{"formula": "CdO (cubic, Fm-3m, Z = 4)", "source": "experimental", "conventional cell volume": "103.5 Å³, or 12.94 Å³ per atom"}
{"formula": "ZnGeP2 (chalcopyrite, I-42d, 16 atoms per cell, 298 K)", "source": "experimental", "conventional cell volume": "321.7 Å³, or 20.11 Å³ per atom"}
{"formula": "NaNiAsO4 (R-3, hexagonal axes, 42 atoms per cell)", "source": "experimental", "conventional cell volume": "562.8 Å³, or 13.40 Å³ per atom"}
{"formula": "CaWO4 (scheelite, I41/a, 24 atoms per cell)", "source": "experimental", "conventional cell volume": "312.3 Å³, or 13.01 Å³ per atom"}
{"formula": "PrPd3S4 (Pm-3n, Z = 2, powder)", "source": "experimental", "conventional cell volume": "300.6 Å³, or 18.79 Å³ per atom"}
{"formula": "TbMn2Ge2 (I4/mmm, Z = 2, polycrystal, 300 K, powder X-ray diffraction)", "source": "experimental", "conventional cell volume": "174.6 Å³, or 17.46 Å³ per atom"}
{"formula": "SnMo6S8 (R-3, hexagonal axes, Z = 3, diffraction)", "source": "experimental", "conventional cell volume": "827.6 Å³, or 18.39 Å³ per atom"}
{"formula": "HgS (zinc blende, F-43m, 8 atoms per cell)", "source": "experimental", "conventional cell volume": "201.2 Å³, or 25.15 Å³ per atom"}
{"formula": "HfB2 (hexagonal, P6/mmm, 3 atoms per cell)", "source": "experimental", "conventional cell volume": "29.72 Å³, or 9.91 Å³ per atom"}
{"formula": "Mg(As2Rh3)2 (P-6m2, Z = 1, X-ray diffraction)", "source": "experimental", "conventional cell volume": "165.4 Å³, or 15.03 Å³ per atom"}
{"formula": "Fe2Ge (NiAs type, P63/mmc, Z = 2, composition may deviate from nominal)", "source": "experimental", "conventional cell volume": "70.61 Å³, or 11.77 Å³ per atom"}
{"formula": "CrVTiAl (quaternary Heusler, F-43m, 16 atoms per cell)", "source": "experimental", "conventional cell volume": "231 Å³, or 14.44 Å³ per atom"}
{"formula": "MoSi2 (tetragonal, I4/mmm, Z = 2)", "source": "experimental", "conventional cell volume": "80.96 Å³, or 13.49 Å³ per atom"}
{"formula": "PbO2 (plattnerite (tetragonal, C4), P42/mnm, 6 atoms per cell)", "source": "experimental", "conventional cell volume": "83.22 Å³, or 13.87 Å³ per atom"}
{"formula": "MoTe2 (hexagonal, P63/mmc, 6 atoms per cell)", "source": "experimental", "conventional cell volume": "149.9 Å³, or 24.98 Å³ per atom"}
{"formula": "Ni2Si (Pnma, 12 atoms per cell, powder, Guinier X-ray diffraction)", "source": "experimental", "conventional cell volume": "131.5 Å³, or 10.96 Å³ per atom"}
{"formula": "MnS (NaCl type, Fm-3m, Z = 4)", "source": "experimental", "conventional cell volume": "143.9 Å³, or 17.98 Å³ per atom"}
{"formula": "Ca3B2O6 (R-3c, hexagonal axes, 66 atoms per cell, diffraction)", "source": "experimental", "conventional cell volume": "764.8 Å³, or 11.59 Å³ per atom"}
{"formula": "Pt (fcc, Fm-3m, 4 atoms per cell, 300 K)", "source": "experimental", "conventional cell volume": "60.7 Å³, or 15.17 Å³ per atom"}
{"formula": "TiMn2O4 (P4322, Z = 4, diffraction)", "source": "experimental", "conventional cell volume": "326 Å³, or 11.64 Å³ per atom"}
{"formula": "LaBi (NaCl type, Fm-3m, Z = 4)", "source": "experimental", "conventional cell volume": "282.9 Å³, or 35.37 Å³ per atom"}
{"formula": "NbH2 (fluorite, Fm-3m, Z = 4)", "source": "experimental", "conventional cell volume": "94.82 Å³, or 7.90 Å³ per atom"}
{"formula": "Rh2ZnO4 (spinel, Fd-3m, 56 atoms per cell)", "source": "experimental", "conventional cell volume": "622.2 Å³, or 11.11 Å³ per atom"}
{"formula": "NdOI (PbFCl type, P4/nmm, 6 atoms per cell)", "source": "experimental", "conventional cell volume": "151.1 Å³, or 25.18 Å³ per atom"}